DFT results

Task: estimate the r²SCAN+rVV10 result for LiPuI3 (P21/m).
Answer: volume per atom 36.4 Å^3/atom

Task: estimate the r2SCAN meta-GGA result for Cu3Ag (Pmmn).
Answer: volume per atom 13.0 Å^3/atom

Task: estimate the r2SCAN meta-GGA result for AlB2-type hafnium diboride (uniaxially strained by +1% along [1-100]).
Answer: volume per atom 9.9 Å^3/atom
When unstrained HfB2 (P6/mmm) is measured, the volume is 9.90 Å³/atom (diffraction).

Q: What does r2SCAN meta-GGA give for TiMoSn (I4/mmm)?
A: The volume per atom is 19.1 Å^3/atom.

Q: What does PET-OMat-S (machine-learned potential) give for InGa6As6Sb (R3m)?
A: The volume per atom is 25.5 Å^3/atom.

Q: What does DFT (PBEsol) give for CoPt7 (Fm-3m) (biaxial ε_∥ = +2%, (001) plane)?
A: The volume per atom is 14.8 Å^3/atom.

Q: What does r2SCAN meta-GGA give for BaInF6 (P2/c)?
A: The volume per atom is 15.3 Å^3/atom.

Task: estimate the r2SCAN meta-GGA result for Ag2CdSnSTe3 (Cm).
Answer: volume per atom 31.3 Å^3/atom